DFT results

crystal & space group & system & functional & result & experimental value \\
\hline
CoMn & P-3m1 & - & PET-OMat-S (machine-learned potential) & modulus of rigidity (Hill average) 82.27 GPa; Young's modulus (Voigt–Reuss–Hill average) 193.9 GPa; elastic modulus C11 231.0 GPa; elastic modulus C12 54.35 GPa; elastic modulus C13 29.05 GPa; elastic modulus C33 219.8 GPa & - \\
GaPd & Pnma, orthorhombic & ISPIN = 1 & r²SCAN & ΔHf -0.56 eV per atom & GaPd (P213): formation enthalpy = -143 kJ/mol (by high-temperature direct synthesis calorimetry) \\
Ni3Fe4 & P-1, triclinic & - & PBEsol+DMFT at 600 K with a fixed double counting & relative DMFT spectral weight of the magnetic ions at the poorer gap edge (taken as 0 for no gap or a gap set by a wide band) 0.00 %; DMFT lasting moment m averaged over the Fe sites 2.03 μB & - \\
Rh6LaAs4 & P-6m2, hexagonal & - & r²SCAN & La 5d PDOS at EF (states/eV/La atom) 0.37; La 4f PDOS at EF (states/eV/La atom) 0.046; Rh 4d PDOS at EF (states/eV/Rh atom) 0.64; As 4s PDOS at EF (states/eV/As atom) 0.024; As 4p PDOS at EF (states/eV/As atom) 0.27 & - \\
CrMo2Ta & P4mm, tetragonal & - & r²SCAN & DOS at EF with SOC 0.46 per eV per atom & - \\
Zr3BS2 & C2/m, monoclinic & - & r²SCAN & Im ε_inter at ħω = 3 eV 11; Im ε_inter at ħω = 5 eV 9.0 & - \\
calcium peroxide & Pna21, orthorhombic & - & r²SCAN & vibrational free energy at 50 K 62 meV atom⁻¹; vibrational free energy at 100 K 61 meV atom⁻¹; vibrational free energy at 200 K 53 meV atom⁻¹; vibrational free energy at 298 K 36 meV atom⁻¹; vibrational free energy at 600 K -52 meV atom⁻¹; vibrational free energy at 1000 K -224 meV atom⁻¹ & - \\
hexagonal close-packed thallium & - & - & AM05 & shear modulus of a randomly oriented polycrystal 6.89 GPa; polycrystalline Young's modulus E 19.3 GPa; orientation-averaged Poisson's ratio 0.403; elastic modulus C11 39.4 GPa; elastic modulus C12 30.7 GPa; elastic modulus C13 25.9 GPa & shear modulus = 2.67 GPa, Young's modulus = 7.89 GPa, Poisson's ratio = 0.45 (α-Tl, hcp), C11 = 40.8 GPa (single crystal, 300 K, ultrasonic pulse-echo), C12 = 35.4 GPa (alpha, hcp, single crystal, 295 K, adiabatic), C13 = 29.9 GPa (hexagonal, single crystal, 298 K) \\